First-principles data

According to r2SCAN meta-GGA, Mn4AuC2As [P-6m2] has an energy above hull of 201 meV/atom, a cohesive energy of 4.37 eV/atom, a states at Fermi level of 0.13 per eV per atom, an unenhanced Sommerfeld coefficient of 2.56 mJ/(mol K²), a density of 9.06 g/cm³ and a formation energy with spin-orbit coupling of -0.072 eV/atom.

At the r²SCAN+U level, RbFeTc2O8 (rubidium iron technetium oxide) [P-3m1] shows an energy above hull of 94 meV/atom, a states at Fermi level of 0.29 per eV per atom, an unenhanced Sommerfeld coefficient of 8.0 mJ/(mol K²) and a density of 3.66 g/cm³.

At the r2SCAN meta-GGA level, intermetallic Ca3Pd3Al8 [C2/m] shows an energy above hull of 67 meV/atom, a cohesive energy of 3.97 eV/atom, a states at Fermi level of 0.25 per eV per atom, an unenhanced Sommerfeld coefficient of 8.4 mJ/(mol K²) and a density of 4.14 g/cm³.

According to r2SCAN meta-GGA, Ta3C2 (tantalum carbide) [R-3m] has an energy above hull of 3 meV/atom, a cohesive energy of 8.53 eV/atom, a states at Fermi level of 0.24 per eV per atom, an unenhanced Sommerfeld coefficient of 2.90 mJ/(mol K²), a density of 14.81 g/cm³ and a formation energy with spin-orbit coupling of -0.710 eV/atom.

At the r2SCAN meta-GGA level, BaCuMg2S4 (barium copper magnesium sulfide) [Cmcm] shows an energy above hull of 103 meV/atom, a cohesive energy of 4.06 eV/atom, a states at Fermi level of 0.52 per eV per atom, an unenhanced Sommerfeld coefficient of 9.76 mJ/(mol K²) and a density of 3.79 g/cm³.

At the r²SCAN+rVV10 level, La2BiS (lanthanum bismuth sulfide) [R-3m] shows an energy above hull of 68 meV/atom, a cohesive energy of 5.34 eV/atom, a states at Fermi level of 0.51 per eV per atom, an unenhanced Sommerfeld coefficient of 4.80 mJ/(mol K²), a density of 7.06 g/cm³ and a formation energy with spin-orbit coupling of -1.813 eV/atom.

At the r2SCAN meta-GGA level, intermetallic Ba2NiRh2 [Immm] shows an energy above hull of 76 meV/atom, a cohesive energy of 4.02 eV/atom, a states at Fermi level of 0.57 per eV per atom, an unenhanced Sommerfeld coefficient of 6.75 mJ/(mol K²) and a density of 7.63 g/cm³.

According to r2SCAN meta-GGA, Nb6MoRh [I4/mmm] has an energy above hull of 26 meV/atom, a cohesive energy of 6.38 eV/atom, a states at Fermi level of 0.63 per eV per atom, an unenhanced Sommerfeld coefficient of 11.92 mJ/(mol K²) and a density of 9.17 g/cm³.

According to r2SCAN meta-GGA, HfAu4Al3 [R-3m] has an energy above hull of 95 meV/atom, a cohesive energy of 4.27 eV/atom, a states at Fermi level of 0.27 per eV per atom, an unenhanced Sommerfeld coefficient of 5.20 mJ/(mol K²), a density of 12.77 g/cm³ and a formation energy with spin-orbit coupling of -0.443 eV/atom.

According to r2SCAN meta-GGA, intermetallic Hf4In5Ga2 [P2/m] has an energy above hull of 90 meV/atom, a cohesive energy of 4.21 eV/atom, a states at Fermi level of 0.35 per eV per atom, an unenhanced Sommerfeld coefficient of 9.1 mJ/(mol K²), a density of 10.44 g/cm³ and a formation energy with spin-orbit coupling of -0.293 eV/atom.

At the r2SCAN meta-GGA level, Ti6Sn5 [P63/mmc] shows an energy above hull of 0.0 meV/atom, a cohesive energy of 4.43 eV/atom, a states at Fermi level of 0.65 per eV per atom, an unenhanced Sommerfeld coefficient of 16.8 mJ/(mol K²), a density of 6.90 g/cm³ and a formation energy with spin-orbit coupling of -0.398 eV/atom. As measured, it has a Sommerfeld coefficient of 40 mJ/(mol K²) (at a low temperature, from the heat capacity).

According to r2SCAN meta-GGA, Y6PSe3S2 [C2/m] has an energy above hull of 0.0 meV/atom, a cohesive energy of 5.59 eV/atom, a states at Fermi level of 0.37 per eV per atom, an unenhanced Sommerfeld coefficient of 10.6 mJ/(mol K²) and a density of 5.24 g/cm³.

At the r2SCAN meta-GGA level, Ni2Al2Si (nickel aluminum silicide) [P-3m1] shows an energy above hull of 15 meV/atom, a cohesive energy of 4.82 eV/atom, a states at Fermi level of 0.24 per eV per atom, an unenhanced Sommerfeld coefficient of 2.80 mJ/(mol K²) and a density of 5.13 g/cm³.

At the r2SCAN meta-GGA level, NiGaSb [F-43m] shows an energy above hull of 80 meV/atom, a cohesive energy of 3.57 eV/atom, a states at Fermi level of 0.34 per eV per atom, an unenhanced Sommerfeld coefficient of 2.37 mJ/(mol K²), a density of 7.85 g/cm³ and a formation energy with spin-orbit coupling of -0.225 eV/atom.

According to r2SCAN meta-GGA, intermetallic CaCo2Ga3 [P6/mmm] has an energy above hull of 107 meV/atom, a cohesive energy of 3.60 eV/atom, a states at Fermi level of 0.60 per eV per atom, an unenhanced Sommerfeld coefficient of 8.46 mJ/(mol K²) and a density of 6.37 g/cm³.

At the r²SCAN+rVV10 level, Y4ZrSb5 [I4/m] shows an energy above hull of 33 meV/atom, a cohesive energy of 4.99 eV/atom, a states at Fermi level of 0.26 per eV per atom, an unenhanced Sommerfeld coefficient of 6.1 mJ/(mol K²), a density of 6.19 g/cm³ and a formation energy with spin-orbit coupling of -1.260 eV/atom.

According to r2SCAN meta-GGA, intermetallic SrMgRh [P4/nmm] has an energy above hull of 30 meV/atom, a cohesive energy of 3.29 eV/atom, a states at Fermi level of 0.60 per eV per atom, an unenhanced Sommerfeld coefficient of 4.26 mJ/(mol K²) and a density of 4.97 g/cm³.

At the r²SCAN+rVV10 level, Sn6AsTe3Se2 [C2/m] shows an energy above hull of 35 meV/atom, a cohesive energy of 3.35 eV/atom, a states at Fermi level of 0.32 per eV per atom, an unenhanced Sommerfeld coefficient of 9.0 mJ/(mol K²), a density of 6.48 g/cm³ and a formation energy with spin-orbit coupling of -0.272 eV/atom.

According to r2SCAN meta-GGA, ZrTi2Si (zirconium titanium silicide) [Cmcm] has an energy above hull of 83 meV/atom, a cohesive energy of 5.48 eV/atom, a states at Fermi level of 0.93 per eV per atom, an unenhanced Sommerfeld coefficient of 8.76 mJ/(mol K²) and a density of 5.03 g/cm³.

At the r2SCAN meta-GGA level, CaPd4P2 (calcium palladium phosphide) [P4_2/mnm] shows an energy above hull of 36 meV/atom, a cohesive energy of 4.39 eV/atom, a states at Fermi level of 0.53 per eV per atom, an unenhanced Sommerfeld coefficient of 8.68 mJ/(mol K²) and a density of 7.80 g/cm³.

At the r2SCAN meta-GGA level, intermetallic Y5Zr [Cmmm] shows an energy above hull of 118 meV/atom, a cohesive energy of 4.26 eV/atom, a states at Fermi level of 0.91 per eV per atom, an unenhanced Sommerfeld coefficient of 12.90 mJ/(mol K²) and a density of 4.76 g/cm³.

According to r²SCAN+rVV10, intermetallic La3Y2Bi3 [P6_3/mcm] has an energy above hull of 36 meV/atom, a cohesive energy of 4.57 eV/atom, a states at Fermi level of 0.71 per eV per atom, an unenhanced Sommerfeld coefficient of 13.36 mJ/(mol K²), a density of 7.90 g/cm³ and a formation energy with spin-orbit coupling of -0.918 eV/atom.

At the r2SCAN meta-GGA level, YbNi4Cd [F-43m] shows an energy above hull of 0.0 meV/atom, a cohesive energy of 3.85 eV/atom, a states at Fermi level of 1.38 per eV per atom, an unenhanced Sommerfeld coefficient of 19.56 mJ/(mol K²) and a density of 10.35 g/cm³.

At the r2SCAN meta-GGA level, ordered Sr0.5Ca0.5Pt [P-6m2] shows an energy above hull of 24 meV/atom, a cohesive energy of 4.73 eV/atom, a states at Fermi level of 0.31 per eV per atom, an unenhanced Sommerfeld coefficient of 1.46 mJ/(mol K²), a density of 8.32 g/cm³ and a formation energy with spin-orbit coupling of -0.861 eV/atom.

According to r2SCAN meta-GGA, Nb4InC2Bi [P-6m2] has an energy above hull of 102 meV/atom, a cohesive energy of 6.09 eV/atom, a states at Fermi level of 0.42 per eV per atom, an unenhanced Sommerfeld coefficient of 7.92 mJ/(mol K²), a density of 9.16 g/cm³ and a formation energy with spin-orbit coupling of -0.373 eV/atom.

At the r2SCAN meta-GGA level, AgSnNb2S4 (silver tin niobium sulfide) [P-3m1] shows an energy above hull of 21 meV/atom, a cohesive energy of 4.82 eV/atom, a states at Fermi level of 0.22 per eV per atom, an unenhanced Sommerfeld coefficient of 4.16 mJ/(mol K²), a density of 5.57 g/cm³ and a formation energy with spin-orbit coupling of -0.962 eV/atom.

At the r²SCAN+rVV10 level, Mg6IrBi2 [Immm] shows an energy above hull of 60 meV/atom, a cohesive energy of 2.87 eV/atom, a states at Fermi level of 0.30 per eV per atom, an unenhanced Sommerfeld coefficient of 6.48 mJ/(mol K²), a density of 5.59 g/cm³ and a formation energy with spin-orbit coupling of -0.237 eV/atom.

At the r²SCAN+rVV10 level, CsCl-type PuTe shows an energy above hull of 29 meV/atom, a cohesive energy of 4.52 eV/atom, a states at Fermi level of 0.99 per eV per atom, an unenhanced Sommerfeld coefficient of 4.68 mJ/(mol K²), a density of 11.19 g/cm³ and a formation energy with spin-orbit coupling of -1.344 eV/atom. Measurements on PuTe (NaCl type, Fm-3m) find a density of 10.33 g/cm³ (from X-ray cell).

At the r²SCAN+U+rVV10 level, K3Ag2VCl9 (potassium silver vanadium chloride) [P-3m1] shows an energy above hull of 39 meV/atom, a states at Fermi level of 0.14 per eV per atom, an unenhanced Sommerfeld coefficient of 5.0 mJ/(mol K²) and a density of 3.06 g/cm³.

According to r²SCAN+rVV10, Co2HfNb4Se12 (cobalt hafnium niobium selenide) [C2/m] has an energy above hull of 114 meV/atom, a cohesive energy of 4.86 eV/atom, a states at Fermi level of 0.16 per eV per atom, an unenhanced Sommerfeld coefficient of 7.2 mJ/(mol K²), a density of 6.44 g/cm³ and a formation energy with spin-orbit coupling of -0.852 eV/atom.

At the r2SCAN meta-GGA level, intermetallic Ag2In [I4/mmm] shows an energy above hull of 29 meV/atom, a cohesive energy of 2.74 eV/atom, a states at Fermi level of 0.26 per eV per atom, an unenhanced Sommerfeld coefficient of 1.86 mJ/(mol K²) and a density of 9.60 g/cm³.

According to r²SCAN+U, AgMnF5 [P-1] has an energy above hull of 1 meV/atom, a states at Fermi level of 0.21 per eV per atom, an unenhanced Sommerfeld coefficient of 3.57 mJ/(mol K²) and a density of 4.43 g/cm³.